Simulation summary

Measurements on Co2Nb (Fd-3m) find a volume of 12.95 Å³/atom (diffraction). Within LDA, C15 Co2Nb (space group Fd-3m) is found to have a V/N of 12 Å³/atom. CsScSe2O6 (space group Pnma) was studied in HSE06, where its ΔEf equals -1.8 eV per atom.